Computed values

According to DFT-PBEsol, ordered CdTe0.75Se0.25 (P-43m) has an average volume per atom of 32.7 Å3/atom.
According to r²SCAN+D3(BJ), SnPtS2Te2 (P2/m) (-2.4% uniaxial strain along [100]) has an average volume per atom of 25.3 Å3/atom.
According to r²SCAN+rVV10, LiO2 (lithium superoxide) (Pbca) has an average volume per atom of 9.3 Å3/atom. Measurements on LiO2 (Fm-3m) find a volume of 8.59 Å³/atom (diffraction).
At the DFT-r2SCAN level, SrCaCl4 (P4/mmm) shows an average volume per atom of 26.8 Å3/atom.